Values from experiment

formula	unit-cell volume (lab-measured)
Ta2Se (P4/nmm, Z = 2, diffraction)	112 Å³, or 18.67 Å³ per atom
MoAl12 (body-centred cubic, Im-3, 26 atoms per cell)	434.3 Å³, or 16.70 Å³ per atom
TiCo2Ge (MnCu2Al type, Fm-3m, 16 atoms per cell, x-ray diffraction)	197.4 Å³, or 12.34 Å³ per atom
Cr5B3 (I4/mcm, Z = 4, powder, X-ray diffraction)	302.9 Å³, or 9.46 Å³ per atom